r2SCAN+rVV10 predicts that Br18 Cs1 Er1 Ta6 in P-31c has an occupied Br 4p band center relative to the valence band maximum of -3.98 eV.
rVV10 predicts that a sheet of ZrWMoS6 in Cm (1 layer) has a ΔHf of -0.97 eV per atom.
r2SCAN+rVV10 gives C3H5ClCu2N4S in C2/c an average volume per atom of 11.8 Å³ per atom. Measurements on C3H5ClCu2N4S (C2/c) find a volume of 12.43 Å³/atom (296 K, diffraction).
r²SCAN gives Bi1 Ge1 O5 Sc1 in C2/c a Sc quadrupolar coupling constant CQ (absolute value) of 36.3 MHz, a highest nuclear quadrupole resonance frequency of scandium of 7.09 MHz, a principal EFG component Vzz at the Ge site of 4.39 ×10²¹ V/m², an EFG asymmetry (Ge) of 1, a Ge quadrupolar coupling constant CQ (absolute value) of 20.8 MHz and a highest nuclear quadrupole resonance frequency of germanium of 3.17 MHz.